Simulation summary

[r2SCAN+rVV10] cesium mercury fluoride (CsHg2F3) in P-6m2, No. 187: net magnetic moment = 0.00 μB/atom
[Slack's formula on r2SCAN's elastic constants] IrPS in Pmn21, No. 31: lattice thermal conductivity at 300 K by Slack's formula = 33.5 W/(m K)
[DFT-PBEsol] Au5Sn in R32, +0.8% uniaxial strain along [0001]: volume = 17.9 Å³/atom; vs observed: unstrained Au5Sn (R32): volume 17.88 Å³/atom (diffraction)
[diffusion Monte Carlo on cohesion (with LDA's fixed nodes, against r2SCAN+rVV10)] vacancy-ordered double perovskite cesium hexaiodozirconate: correction by diffusion Monte Carlo to the cohesive energy = -0.02 eV per atom
[DFT-r2SCAN] Br3CoH3O in P21, No. 4: density = 3.19 g/cm³, energy above competing phases = 23 meV/atom, cohesive energy = 3.05 eV/atom
[PBE0] c-boron monophosphide, [111] axis strained by +2.4%, remaining dimensions unchanged: calculated smallest direct gap = 4.678 eV; vs observed: BP (F-43m): smallest direct gap 4.25 eV (film, photo- and electroreflectance)
[VASP (PBEsol)] CuGaS2–39% CuAlS2 solid solution with 10^16 cm⁻³ Zn doping, grown at 950 °C (Cu share 1, anion share 1): log10 of the compensating charge per cm³ = 17.64, supersaturation = -1.31 eV
[DFT-HSE06] Cl3I4P in P-1, No. 2: calculated least direct gap = 2.11 eV
[r2SCAN+U] silver cobalt chromium fluoride (AgCoCrF6) in Pc, No. 7: net magnetic moment = 0.67 μB/atom
[linear response in PBEsol] La4Th in R-3m: electron-phonon coupling λ = 1.86
[r2SCAN+rVV10] KNa2O4P in I-42m, No. 121: formation energy = -2.42 eV/atom
[r2SCAN+rVV10] SrCd2As2 in P-3m1: hole mass in the heaviest direction = 0.64 mₑ, holes' distance to the next band at their edge = 0.00 eV, electrons' least distance to the next band, among the states near their edge = 0.20 eV, holes' least distance to the next band, among the states near their edge = 0.00 eV, mean mass of the heavier carrier = 0.36 mₑ
[DFT-PBEsol] HfN8P2Th2Zn in P1, No. 1: net magnetic moment = 0.00 μB/atom
[r2SCAN+rVV10] Ca2N2OTa in P-3m1, No. 164: density = 6.83 g/cm³, energy above competing phases = 32 meV/atom, cohesive energy = 6.27 eV/atom, states at Fermi level = 0.21 per eV per atom
[the Hubbard-I limit (on PBEsol, with multiplets scaled to measurement)] ClO4P2Yb in Pmmm, No. 47: charge-transfer energy from the filled bands to the 4f shell = 2.3 eV, valence of the lanthanide in the Hubbard-I limit = 3
[DFT-PBEsol] InN (indium(III) nitride), ε_[11-20] = +2.4%, uniaxial: lattice constant a = 3.527 Å, lattice constant c = 5.670 Å, density = 6.892 g/cm³, mean distance to the nearest neighbour = 2.157 Å, shortest distance from In to its first shell of neighbours = 2.157 Å, longest distance from In to its first shell of neighbours = 2.165 Å; vs observed: unstrained InN (wurtzite, P63mc): a = 3.544 Å (300 K), density 6810 kg/m³, or 6.81 g/cm³ (300 K)
[DFT-HSE06] intermetallic Cs2PbSn in Cc, No. 9: calculated band gap = 1.36 eV
[SCAN] Tl2NaRhF6 in Fm-3m: mean electron effective mass = 0.91 m_e
[a calculation of effective masses (r2SCAN on HSE06's structure, without spin-orbit coupling)] AlAsO6Sn in P312, No. 149: mean hole mass = 3.44 mₑ, density-of-states mass of the electrons = 0.28 mₑ, electron mass in the lightest direction = 0.27 mₑ, electron mass in the heaviest direction = 0.29 mₑ, density-of-states mass of the holes = 14.95 mₑ, hole mass in the lightest direction = 1.38 mₑ
[DFT (LDA)] ordered ScAs0.75P0.25 in Pm-3m, No. 221: formation energy = -1.53 eV/atom
[DFT-PBEsol] intermetallic Zr2TiNi9 in R-3m, No. 166: formation energy = -0.48 eV/atom
[DFT-r2SCAN] intermetallic Pt2NiAl in P4/mmm, No. 123: largest atomic moment = 0.69 μB, magnetisation = 0.18 T, size of the spin polarisation at Fermi level = 52 %, lead of parallel spins over the best other order = 13 meV per magnetic atom
[DFT-PBEsol] perovskite potassium magnesium trifluoride in Pm-3m, No. 221: bulk modulus = 75 GPa; vs observed: bulk modulus 71.2 GPa (cubic perovskite, high-pressure synchrotron powder x-ray diffraction)
[DFT-r2SCAN] RhGeTe in P21/c: density = 8.34 g/cm³, cohesive energy = 4.38 eV/atom
[PBE force theorem, mean field] Mn5P2Se2 in Pccm, No. 49, transition: Néel: mean-field Néel temperature by the force theorem = 1413 K
[DFT-PBEsol] HgPb3F8 in Pm-3m: transverse speed of sound in a polycrystal = 1.647 km/s, elastic Debye temperature = 218.3 K
[DFT-PBEsol] copper titanium sulfide (Cu3TiS4) in P-43m, No. 215: net magnetic moment = 0.00 μB/atom
[rVV10] intermetallic NbW5 in Cmmm, No. 65 (remark: doubtful: it includes the strain energy of another functional's geometry): formation energy = 0.01 eV/atom
[DFT-PBEsol] intermetallic Sr2Rh3Ag in R-3m, No. 166 (remark: the magnetic order is undecided): net magnetic moment = 0.00 μB/atom
[HSE06 with charge correction, with the valence edge from PBE+U shifted to HSE06] 10-nm-thick Ba-doped Ga24In12N36: level above the valence edge = 1.072 eV
[PET-OMat-S (machine-learned potential)] intermetallic W2IrCu in Pmm2, No. 25: formation energy = 0.02 eV/atom
[DFT-r2SCAN] niobium cobalt boride (Nb2CoB2) in P4/mbm, No. 127: volume = 11.3 Å³/atom